First-principles data

Compound	Symmetry	Case	Theory	Remark	Result	lab value
CsNi2Se2	Cmmm	-	DFT-r2SCAN	-	maximum on-site magnetic moment 0.95 μB; magnetisation μ_0M 0.00 T; magnitude of the spin polarisation of the Fermi-level density of states 0.0 %; energy gain of the FM state over the most stable alternative spin configuration -19 meV per magnetic atom	-
Hf2GaSb3	P-4m2	-	DFT-PBEsol	-	magnetization M 0.00 μ_B/atom	-
cubic sodium silver zinc fluoride (NaAgZn2F6)	Fm-3m	-	DFT-HSE06	-	computed E_g (direct) 4.45 eV	-
MgBe2Sb2	P-3m1	-	DFT-r2SCAN	-	formation energy -0.04 eV atom⁻¹	-
BN	P42/mnm	-	vdW-DF-cx	-	theoretical density 3.32 g/cc; ΔE vs. competing phases 118 meV atom⁻¹	BN (cubic (borazon), F-43m): density = 3.45 g/cm³ (single crystal)
alpha-ZrSi	Pnma	-	DFT-r2SCAN	-	theoretical density 5.61 g/cc; ΔE vs. competing phases -102 meV atom⁻¹; E_coh 6.16 eV atom⁻¹; electronic density of states at the Fermi level N(E_F) 0.22 per eV per atom	density = 5.65 g/cm³ (FeB type, x-ray)
δ-ZrH2	Fm-3m	-	DFT-r2SCAN	-	magnetization M 0.00 μ_B/atom	-
orthorhombic HfNF	Fmmm	-	DFT-r2SCAN	-	atomic volume 13.3 Å^3/atom	-
SnS containing 10^20.3 Na atoms/cm³, grown at 700 °C and anion richness 1 (0 = anion-poor, 1 = anion-rich)	-	-	VASP (PBEsol with hybrid band edges)	in holes, at the solubility limit	common logarithm of the doping limit per cubic centimetre 20.55	-
Cs2Rb5CuF9	C2/m	-	DFT-r2SCAN	-	theoretical density 4.10 g/cc; E_coh 3.67 eV atom⁻¹	-
tetragonal sodium magnesium arsenide (NaMgAs)	P4/nmm	+2% (001) biaxial strain	DFT (LDA)	-	hole conductivity effective mass (directional harmonic mean) 0.250 m_e; strain energy 3.850 meV atom⁻¹; mean in-plane normal stress in the tension-positive convention 1.390 GPa	-
rhombohedral NaZrTeSe	R3m	-	DFT-HSE06	-	theoretical density 5.33 g/cc	-
bct In	-	-	PW91	-	near-Fermi-level density of states (DOS, window half-width ≈ 0.2 eV) 0.468 states/eV per atom; Fermi-surface average of v_F 14.26 10⁵ m/s; Drude plasma energy ħω_p averaged over directions 9.990 eV; basal-plane Drude plasma energy ħω_p 10.07 eV; intraband plasma energy for polarisation parallel to the c axis 9.834 eV; (ρλ)_avg over directions 7.551 10⁻¹⁶ Ω m²	plasma energy = 10.9 eV (unrestricted Drude plus two-Lorentz fit)
hexagonal GaTe	P63/mmc	sheet, 3 layers	PBE+D3(BJ)	-	cleavage energy 0.31 J/m2	-
rhombohedral Li-Al compound Li3Al2	R-3m	keeping the Li3In2 lattice	PBEsol+D3(BJ)	-	near-Fermi-level density of states (DOS, window half-width ≈ 0.2 eV) 0.215 states/eV per atom	-
trigonal MgAlPTe	P3m1	-	DFT-r2SCAN	-	magnetization M 0.00 μ_B/atom	-
ScAs	Fm-3m	-	PET-OMAD, Reuss's bound at 300 K (on a structure that the potential relaxed and DFT didn't)	-	K_R (300 K, MLIP) 82 GPa	-
monoclinic Cu4SI2	C2	-	r²SCAN+D4	-	minimum VB1–VB2 splitting over states near the VBM 0.42 eV; smallest principal effective mass of holes 0.34 m_e; hole effective mass in the heaviest direction 6.81 m_e; VB1–VB2 splitting at the VBM 0.53 eV; average in-plane electron effective mass 0.33 m_e	-
orthorhombic GaAlSbAs	I2_12_12_1	-	DFT-PBE	-	formation energy -0.28 eV atom⁻¹	-
cubic potassium sodium rhodium hydride (K2NaRhH6)	Fm-3m	-	DFT-r2SCAN	-	theoretical density 2.70 g/cc; ΔE vs. competing phases -1 meV atom⁻¹; E_coh 2.64 eV atom⁻¹	-
AlSb	F-43m	+1.5% biaxial strain in the (001) plane, other dimensions held	PBE+SOC	-	computed smallest valence-to-conduction band gap at the same k-point 0.800 eV	unstrained AlSb (F-43m): smallest direct gap = 2.32 eV
rhombohedral strontium mercury uranium oxide (Sr2HgUO6)	R-3m	temperature: 300	DFT-r2SCAN	-	κ_L along the highest-κ direction at 300 K (r2SCAN, BTE) 6.70 W/m-K; lowest directional κ_L at 300 K (r2SCAN) 5.86 W/m-K; κ_L,max/κ_L,min (r2SCAN, 300 K) 1.1; isotope-pure κ_ph at T = 300 K, averaged over directions (BTE, r2SCAN) 6.45 W/m-K; r2SCAN average phonon linewidth-to-frequency ratio at 300 K 2.1 %; τ_4ph⁻¹/τ_tot⁻¹ for heat-carrying modes (r2SCAN-BTE, T = 300 K) 5 %	-
monoclinic SnPSe3	P2_1/c	-	DFT-PBE	-	computed E_g (direct) 1.41 eV	band gap = 1.73 eV (single crystal)
orthorhombic Nb-Os-Ir compound NbOs2Ir	Cmcm	-	DFT-r2SCAN	-	theoretical density 18.61 g/cc; E_coh 7.76 eV atom⁻¹; electronic density of states at the Fermi level N(E_F) 0.69 per eV per atom	-
MoAlB MAB phase	Cmcm	-	DFT-PBEsol	-	fully quasi-harmonic average linear thermal expansivity at 300 K using the PBEsol functional 7.3 ppm/°C; PBEsol percentage of the other modes' thermal expansion cancelled at 300 K by phonons that stiffen on expansion 0.0 %	linear thermal expansion coefficient = 9.5 10⁻⁶/K (polycrystal, 298 to 1573 K, push-rod dilatometry)
orthorhombic lithium copper nitride (Li5CuN2)	Pmmm	-	DFT-HSE06	-	computed E_g (direct) 1.28 eV; theoretical density 2.47 g/cc; ΔE vs. competing phases 33 meV atom⁻¹	-
cubic antiperovskite Sr3NBi	-	-	DFT-PBEsol	-	Poisson's ratio (Voigt–Reuss–Hill average) 0.174; longitudinal wave velocity of the polycrystalline aggregate 4.171 km s⁻¹; aggregate shear-wave velocity V_S 2.621 km s⁻¹; θ_D^el 283.6 K	-
B19 TiAu martensite	-	-	r²SCAN+rVV10	-	computed band gap E_g 0.00 eV	-
Bi2Ge3Te6	R-3m	compare: mixture	DFT (LDA)	-	V_0 (LDA) 28.51 Å^3/atom; formation energy in the local density approximation -0.136 eV atom⁻¹	formation enthalpy = -234 kJ/mol; Bi2Ge3Te6 (R3m): volume = 28.37 Å³/atom (diffraction)
orthorhombic potassium copper telluride (K2Cu2Te5)	Cmcm	-	r²SCAN+rVV10	-	atomic volume 28.9 Å^3/atom	-
monoclinic Sn5SiO4(PO4)2	Cc	-	r²SCAN+rVV10	-	magnetization M 0.00 μ_B/atom	-
cubic cesium hafnium fluoride (Cs2HfF6)	Fm-3m	-	a learned potential, on a structure that the potential relaxed and DFT didn't	-	MLIP-relaxed volume (no DFT relaxation) 21.14 Å^3/atom; MLIP formation energy (MLIP-relaxed structure, no DFT relaxation) -3.664 eV atom⁻¹; ML-potential decomposition energy (negative if stable, structure relaxed by the potential and not by DFT) 39 meV atom⁻¹	Cs2HfF6 (P-3m1): volume = 19.65 Å³/atom (diffraction)